Simulation summary

Formula; Space group; System; Method; Remark; Result; measured
CuGa3Rh4; Pmmm; -; r²SCAN; -; "Rh 4d contribution to N(E_F) in states per eV per Rh atom 0.62; Cu 3d contribution to N(E_F) in states per eV per Cu atom 0.48; Ga 4s contribution to N(E_F) in states per eV per Ga atom 0.017; Ga 4p contribution to N(E_F) in states per eV per Ga atom 0.091"; -
TaFe2B4; Immm; -; r²SCAN; -; "maximum local magnetic moment 1.96 μB; volume magnetization μ_0M 0.00 T; magnitude of the spin polarization at the Fermi level 0.00 %; energy by which FM order is favored over the best competing order -63 meV per magnetic atom"; -
CsF6NaSn; P312; -; r2SCAN shifted to the HSE06 gap; -; "static index of refraction (electronic only) 1.37; ε_∞ 1.88; refractive index at a wavelength of 589 nm 1.38; birefringence in the long-wavelength limit 0.002; refractive-index anisotropy at 589 nm 0.001; Abbe coefficient 85"; -
F7Rb3Ti; P4/mbm; -; r²SCAN; -; valence-band separation E_v1 − E_v2 0.00 eV; -
tetragonal CsPb2Br5; I4/mcm; -; r2SCAN+D3, Reuss's bound, as under hydrostatic pressure; -; K_0 16 GPa; bulk modulus = 11.5 GPa (tetragonal layered, high-pressure diffraction)
CuKS3Zr; Cmcm; 300 K; r²SCAN; -; "phonon thermal conductivity along the a axis 4.1 W m-1 K-1; lattice thermal conductivity along the b axis 0.83 W m-1 K-1; κ_L,c 2.9 W m-1 K-1"; -
AgAlP2S6; Fdd2; -; r²SCAN; signs depend on the cell's orientation; "r13^el 0.27 pm/V; r33^el -0.72 pm/V; r51^el 0.20 pm/V; r23^el -0.37 pm/V; r42^el -0.32 pm/V"; -
K6MgNa14Tl18; Pm-3; -; r²SCAN; -; "E_hull 0.0 meV/atom; crystal binding energy relative to isolated atoms 1.73 eV per atom; theoretical density 5.93 g cm⁻³; formation energy with SOC -0.245 eV per atom"; -
CaN4Zr3; P63/mmc; -; r²SCAN; -; "Ca 3d contribution to N(E_F) in states per eV per Ca atom 0.14; Zr 4d contribution to N(E_F) in states per eV per Zr atom 0.39; N 2p contribution to N(E_F) in states per eV per N atom 0.073"; -
Ge2P2Sr; P42mc; Sr monovacancy, at (0, 0, 0), Wyckoff 2a; r2SCAN with HSE06 band edges; -; "(1-/0) charge transition level above the VBM 0.01 eV; (1-/0) charge transition level below the CBM 1.11 eV; (2-/1-) charge transition level above the VBM 0.05 eV; (2-/1-) charge transition level below the CBM 1.07 eV"; -
AuZn4Zr; P6/mmm; +1.6% equibiaxial strain in (11-20); PBEsol; -; "electronic DOS in a window of about ±0.2 eV centered on the Fermi energy 0.410 states/eV per atom; E(ε) − E(0) 5.389 meV/atom; ⟨σ_∥⟩ (tension positive) 3.256 GPa"; -
I7MnTl4; P21/m; -; r2SCAN+U+rVV10; -; formation enthalpy -0.61 eV per atom; -